Calculated properties

triclinic C₃₀H₂₈N₂O₄ (#2) was studied in r²SCAN+rVV10, where its field gradient Vzz (N) equals -7.43 ×10²¹ V/m², its field gradient's asymmetry (N) equals 0.16, its quadrupole coupling size (N) equals 3.67 MHz and its highest NQR line (N) equals 2.90 MHz.
Within r²SCAN+rVV10, indium(101) [I4/mmm]/CaCd₂P₂(0001) [P3̄m1] (remark: this method failed a lab check: work of separation) is found to have a work of separation of 0.787 J/m².
tetragonal bismuth oxyselenide (#139) was studied in PBEsol, where its hole mass (harmonic mean over directions) equals 0.467 m_e. In experiments on it, the hole mass is 0.3 m_e (single crystal, transverse, ARPES).
Within r²SCAN+rVV10, tetragonal Ba₄PdP₂ (#122) is found to have a nearest neighbours (Ba–P) of 3.16 Å and a nearest neighbours (Ba–Pd) of 3.24 Å.
Within r2SCAN, ThRu3B2 (P6/mmm) is found to have a mean Bader charge (Th) of 1.65 e, a mean Bader charge (Ru) of -0.33 e and a mean Bader charge (B) of -0.34 e.
Within r²SCAN+U, monoclinic Mn₁₃Al₄Sb₂Si₂O₂₈ (#12) is found to have an energy of formation of -2.4 eV per atom.
Within r2SCAN, orthorhombic Ca₇Sb₃N₂ (#65) is found to have a states at the Fermi level per eV per atom of its element (Ca 3d) of 0.13, a states at the Fermi level per eV per atom of its element (Sb 5s) of 0.039, a states at the Fermi level per eV per atom of its element (Sb 5p) of 0.86 and a states at the Fermi level per eV per atom of its element (N 2p) of 0.20.
Conduction electrons in monoclinic RbBe₂P₃O₁₀ (#15) was studied in HSE06 + SOC, where its Seebeck coefficient at 300 K (doping 1e+18 per cm³) equals -414 μV/K, its Seebeck coefficient at 300 K (doping 1e+19 per cm³) equals -222 μV/K and its Seebeck coefficient at 300 K (doping 1e+20 per cm³) equals -73 μV/K.
Within r²SCAN+rVV10, monoclinic C₇H₈N₄S (#4) is found to have an energy of formation of 0.0 eV per atom.
A random solid solution of SrZr₀.₁₂₅Hf₀.₈₇₅O₃ (#140) was studied in r2SCAN (remark: The cell didn't keep the structure that is given, since the atoms of one kind of site moved 0.35 Å together, so its values are those of a distorted form), where its mean lengths of the given structures bonds (Hf–O) equals 2.08 Å and its mean lengths of the given structures bonds (Zr–O) equals 2.09 Å.
Within PET-MAD scaled to r²SCAN, in a cluster expansion on structures that the potential relaxed and DFT didn't, orthorhombic PbBi₂S₄ (#62) (pair: Bi Pb) is found to have a disordering temperature by a learned potential's cluster expansion, scaled to DFT of 930 K, a share of antisites at 1000 K by a learned potential's cluster expansion, scaled to DFT of 29.2 % and an ordering energy by a learned potential's cluster expansion, scaled to DFT of 23 meV per atom.
Within optPBE-vdW, substitutional nitrogen on the oxygen site in anti-ThCr2Si2-type La₂BiO₂ (1 out of 10) is found to have a density of states within about 0.4 eV of the Fermi level of 0.189 states/eV per atom.
monoclinic RuPt₅ (#12) was studied in AM05, where its computed band gap equals 0.0 eV.
Te2SeSO8 (Cm) (-2.4% uniaxial strain along [100]) was studied in r2SCAN, where its hole mass (harmonic mean over directions) equals 3.340 m_e, its energy relative to the unstrained cell equals 3.014 meV/atom and its uniaxial stress, positive in tension equals -2.329 GPa.
rhombohedral Hg₇Se₅Te₂ (#166) was studied in PET-MAD-S 1.6 (machine-learned potential) (remark: without LO-TO splitting), where its top optical phonon equals 137 cm⁻¹.
A neutral vacancy on the nitrogen sublattice in hexagonal AuScHf₂N₂ (#194) was studied in LDA, where its change of the net moment by a vacancy equals 0.00 μB.
triclinic HfTa₂AlC₄ (#2) was studied in r2SCAN, where its lattice constant a equals 3.151 Å, its lattice constant b equals 5.454 Å, its lattice constant c equals 5.489 Å, its density equals 11.47 g/cm³ and its mean distance to the nearest neighbour equals 2.198 Å.
Within r²SCAN+rVV10, tetragonal KMnBi (#129) is found to have a largest spin moment within a sphere of 4.34 μB. Measurements on KMnBi (P4/nmm) find an ordered moment of 4.5 μB (powder, for Mn, 8.5 K, neutron diffraction).
LiY5S8 (I-4) was studied in HSE06, where its computed band gap equals 2.9 eV.
tetragonal CdBeSe₂ (#122) was studied in LDA, where its mean electron mass equals 0.16 electron masses.
Within r²SCAN+rVV10, tetragonal Ca₄SnTe₅ (#139) is found to have a gap slope with pressure of -40.9 meV/GPa, a computed gap slope with log volume of 1.74 eV, a computed least direct gap slope with log volume of 1.74 eV and a hydrostatic bulk modulus of 42.5 GPa.
Within r²SCAN with HSE06 band edges, interstitial O in CaGe4O9 (C2) (in the growth that favours it most) is found to have a formation energy with Fermi level in mid gap of 2.67 eV.
Holes in (UO2)2(C2O4)(OH)2·2H2O (P-1) was studied in HSE06 + SOC, where its Seebeck coefficient at 600 K (doping 1e+18 per cm³) equals 748 μV/K, its Seebeck coefficient at 600 K (doping 1e+19 per cm³) equals 549 μV/K, its Seebeck coefficient at 600 K (doping 1e+20 per cm³) equals 351 μV/K and its Seebeck coefficient at 600 K (doping 1e+21 per cm³) equals 152 μV/K.
Within GW (G0W0@r²SCAN), monoclinic In₃Al₂PSb₄ (#5) (+3% (001) biaxial strain, out-of-plane dimension fixed) is found to have a computed smallest direct gap of 0.705 eV.